Simulation summary

As measured, Y2Si2O7 (C2/m) has a volume of 12.92 Å³/atom (280 K, diffraction). When beta-Y2Si2O7 (space group C2/m) is calculated with r2SCAN meta-GGA, the average volume per atom is 13.0 Å^3/atom.